Computed values

Q: What does HSE (25% exact exchange in Si, 33% in Ge) defect energies with mass action give for as-grown Si:Ga (Ga concentration 10^19.8 cm⁻³, growth at 1200 °C) (remark: in holes, at the solubility limit)?
A: The log10 of the doping limit per cubic centimeter is 20.06.

Q: What does PBE give for UPdSi [Pnma]?
A: The net magnetic moment μ is 0.68 μB per atom.

Q: What does r2SCAN give for VZn6 [C2/m]?
A: The net magnetic moment μ is 0.00 μB per atom.

Task: estimate the HSE06 result for BiOF [Cccm].
Answer: calculated direct gap E_g^dir 4.49 eV and mass per unit volume 3.71 g/cm³
Experiment gives BiOF (E0_1 type, P4/nmm) a density of 9.1 g/cm³. Experiment gives BiOF (P4/nmm) a band gap of 3.4 eV.

Q: What does PBE0 give for β1-K2ThF6?
A: The calculated E_g is 9.65 eV.

Task: estimate the r2SCAN+rVV10 result for Cs3Ge3BrCl8 [Amm2].
Answer: mass per unit volume 3.53 g/cm³, energy above the lowest-energy combination of other phases 5 meV per atom and cohesive energy 3.32 eV/atom

Q: What does SevenNet-l3i5 (machine-learned potential) give for CdAuP3 [C2/m]?
A: The G_H is 13.44 GPa, the E_VRH is 37.61 GPa, the maximum phonon frequency at Γ (simulation cell) is 344.0 cm⁻¹, the Poisson's ratio (Voigt–Reuss–Hill average) is 0.400, the longitudinal sound velocity v_l (polycrystalline) is 3.523 km/s and the transverse elastic wave velocity in the polycrystal is 1.439 km/s.

Q: What does r2SCAN+U give for delafossite CuCoO2 [R-3m]?
A: The Debye average elastic wave velocity (v_m) is 3.80 km/s, the maximum speed of sound in any direction is 9.41 km/s, the slowest speed of sound in any crystal direction is 2.45 km/s, the Z_ac (polycrystalline) is 45.0 MRayl and the minimum lattice thermal conductivity at room temperature (Cahill model) is 1.33 W m-1 K-1.

Q: What does PBEsol on HSE06 bands with spin–orbit coupling give for hexagonal gallium mononitride (-2% (0001) biaxial strain)?
A: The electron mobility (directional average, 300 K) is 1549 cm²/(V s), the 300 K electron mobility averaged within the strain plane is 1532 cm²/(V s), the electron mobility perpendicular to the strained plane at room temperature is 1582 cm²/(V s), the directionally averaged hole mobility at room temperature is 74.03 cm²/(V s), the average μ_h in the strain plane at room temperature is 86.47 cm²/(V s) and the hole drift mobility perpendicular to the plane of strain (T = 300 K) is 49.16 cm²/(V s).
Experiment gives GaN (2H, P63mc) an electron mobility of 900 cm²/(V s) (1e+16 carriers per cm³, 300 K, n-type, donor doping 1e16 cm-3). Experiment gives unstrained GaN (wurtzite, P63mc) a hole mobility of 30 cm²/(V s) (300 K).

Q: What does PBE give for ErIr4B4 [P4_2/n]?
A: The mass per unit volume is 14.09 g/cm³, the energy above the lowest-energy combination of other phases is -29 meV per atom and the density of states at the Fermi energy is 0.26 per eV per atom.

Q: What does PBE give for Nb2AsP [Pc]?
A: The ΔE_f is -0.85 eV/atom.

Task: estimate the PBE+D3(BJ) result for FePSe3 [R-3] (-1.5% biaxial strain in the (0001) plane) (remark: doubtful).
Answer: calculated E_g 0.00 eV
Experiment gives unstrained FePSe3 (rhombohedral, R-3) an optical gap of 1.3 eV.

Task: estimate the HSE06 result for Y3SBr7 [P3m1].
Answer: calculated direct gap E_g^dir 4.29 eV

Q: What does HSE06 give for cubic Rb3Bi [Fm-3m]?
A: The calculated direct gap E_g^dir is 0.66 eV.

Q: What does r2SCAN give for Na2RhP [P4/nmm]?
A: The net magnetic moment μ is 0.00 μB per atom.

Task: estimate the PET-OMAD, anharmonic (SCPH), on a structure that the potential relaxed and DFT didn't result for Rb3AuGe4 [Pmmn] (temperature: 300).
Answer: F_vib(300 K, SCPH, MLIP) -70.1 meV per atom and minimum T with no imaginary phonon modes (SCPH + MLIP) 0.0 K

Q: What does anisotropic Eliashberg theory in PBEsol give for CaPt3P [P4mm]?
A: The anisotropic Eliashberg T_c is 2.3 K.
In experiments on CaPt3P (antiperovskite-based tetragonal, P4/nmm), the superconducting temperature is 6.6 K.

Q: What does r2SCAN give for Lu10Mn12CuC18 [I-43m]?
A: The ΔE_f is -0.34 eV/atom.

Task: estimate the r2SCAN result for WO3 [Ima2].
Answer: mass per unit volume 7.07 g/cm³, energy above the lowest-energy combination of other phases 10 meV per atom and cohesive energy 6.41 eV/atom
In experiments on WO3 (P21/c), the cohesive energy is 2439.8 kJ/mol (enthalpy of atomisation at 298.15 K). In experiments on WO3 (monoclinic, P21/c), the density is 7.2 g/cm³.

Task: estimate the r2SCAN+U result for LiMnFeF6 [P312].
Answer: largest atomic magnetic moment 4.26 μB, volume magnetization μ_0M 0.00 T and energy by which FM order is favored over the best competing order -76.9 meV per magnetic atom

Task: estimate the HSE06@PBE result for GeSi2O6 [C2].
Answer: calculated E_g 6.49 eV

Q: What does SevenNet-0 (machine-learned potential) give for AgCuAl3 [P3m1] (remark: without LO-TO splitting)?
A: The highest-frequency Γ mode without LO–TO splitting is 290 cm⁻¹.

Task: estimate the MACE-MPA-0 (machine-learned potential) result for AgCuSn2 [P-3m1].
Answer: atomic volume 21.7 A^3/atom

Q: What does PBEsol+SOC give for HfNiSi [F-43m]?
A: The m_e* is 0.62 m_e.

Q: What does r2SCAN give for CuZn2AlPo4 [Pmn2_1]?
A: The atomic volume is 31.1 A^3/atom.

Task: estimate the PBEsol result for Cs2YAcS4 [P2/m].
Answer: high-frequency dielectric constant ε_∞ 4.94, min. optical phonon freq. (Γ point) 44 cm⁻¹ and ω_max(Γ) with LO–TO splitting 279 cm⁻¹

Q: What does r2SCAN give for RbAu(IO3)4 [C2]?
A: The calculated direct gap E_g^dir is 2.55 eV.
When RbAu(IO3)4 (C2) is measured, the band gap is 2.5 eV.

Q: What does r2SCAN+rVV10 give for SiAsH [P21/m]?
A: The atomic volume is 19.3 A^3/atom.

Task: estimate the r2SCAN result for KAcO2 [R-3m].
Answer: mass per unit volume 6.14 g/cm³, energy above the lowest-energy combination of other phases -88 meV per atom and cohesive energy 5.29 eV/atom

Task: estimate the r2SCAN+rVV10 result for NaCaC9 [P-3m1].
Answer: mass per unit volume 2.13 g/cm³, energy above the lowest-energy combination of other phases 31 meV per atom, cohesive energy 6.65 eV/atom and density of states at the Fermi energy 0.23 per eV per atom

Q: What does PBE+U give for MnFeO3 [C2]?
A: The net magnetic moment μ is 0.00 μB per atom.

Q: What does a switching path (energies and Berry phases in r2SCAN+rVV10) give for PbHg2I6 [P1]?
A: The theoretical polarization switching field is 3.7 MV/cm.